Computed values

[r2SCAN+U] Sr2CoFeO6 (space group I4/mmm): saturation magnetisation μ_0M_s = 0.72 T, spin polarization ratio at the Fermi level = 64 %; vs observed: SrFe0.5Co0.5O3 (alloy, Pm-3m): saturation moment per atom 0.6 μB
[r²SCAN] Zn3Ga2Cr12Se24 (space group I-4m2): saturation magnetisation μ_0M_s = 0.48 T
[r2SCAN+U] LiZnCrF6 (space group P-31c): saturation magnetisation μ_0M_s = 0.37 T
[r2SCAN+U] BaV(SO4)2 (space group R-3): saturation magnetisation μ_0M_s = 0.22 T
[r²SCAN] Rh2PtGa3 (space group P-3m1): saturation magnetisation μ_0M_s = 0.051 T, spin polarization ratio at the Fermi level = -31 %
[r²SCAN] MnCo4Zn2 (space group Cmmm): saturation magnetisation μ_0M_s = 1.40 T, spin polarization ratio at the Fermi level = -55 %
[r²SCAN] TaCo2Ir (space group I-4m2): saturation magnetisation μ_0M_s = 0.58 T, spin polarization ratio at the Fermi level = -42 %
[r²SCAN] Y2Ni15Zn2 (space group R-3m): saturation magnetisation μ_0M_s = 0.28 T, spin polarization ratio at the Fermi level = -54 %
[r2SCAN+rVV10] K4N2Br3 (space group C2/c): saturation magnetisation μ_0M_s = 0.042 T
[r2SCAN+rVV10] C7H4CuN4O3 (space group P-1): saturation magnetisation μ_0M_s = 0.058 T
[r²SCAN] RbCuMnS3 (space group P2_1/m): saturation magnetisation μ_0M_s = 0.27 T, spin polarization ratio at the Fermi level = 76 %
[r²SCAN] CsNi2F6 (space group Fd-3m): saturation magnetisation μ_0M_s = 0.27 T, spin polarization ratio at the Fermi level = 100 %
[r²SCAN] Sr6NiAu2 (space group R-3): saturation magnetisation μ_0M_s = 0.003 T, spin polarization ratio at the Fermi level = 7 %
[r2SCAN+rVV10] MnFeTe4 (space group P2/m): saturation magnetisation μ_0M_s = 0.41 T, spin polarization ratio at the Fermi level = 43 %
[r2SCAN+rVV10] MnPd2O6 (space group P-31m): saturation magnetisation μ_0M_s = 0.35 T
[r2SCAN+U] Rb2TlNpBr6 (space group P2_1/c): saturation magnetisation μ_0M_s = 0.12 T
[r²SCAN] NaCoHfS3 (space group P2_1/m): saturation magnetisation μ_0M_s = 0.20 T
[r²SCAN] HfCo4Zn (space group F-43m): saturation magnetisation μ_0M_s = 0.86 T, spin polarization ratio at the Fermi level = -65 %
[r²SCAN] Sc3MnPd12 (space group P4/mmm): saturation magnetisation μ_0M_s = 0.21 T, spin polarization ratio at the Fermi level = -1 %
[r²SCAN] VGe2 (space group Fddd): saturation magnetisation μ_0M_s = 0.20 T, spin polarization ratio at the Fermi level = 43 %
[r²SCAN] Zr3CuZn8 (space group R3m): saturation magnetisation μ_0M_s = 0.12 T, spin polarization ratio at the Fermi level = -10 %
[r²SCAN] Sc5Zr (space group Amm2): saturation magnetisation μ_0M_s = 0.021 T, spin polarization ratio at the Fermi level = 2 %
[r²SCAN] KPu2S6 (space group Immm): saturation magnetisation μ_0M_s = 0.47 T, spin polarization ratio at the Fermi level = 100 %
[r²SCAN] Ni8Rh2Ge (space group C2/m): saturation magnetisation μ_0M_s = 0.55 T, spin polarization ratio at the Fermi level = -49 %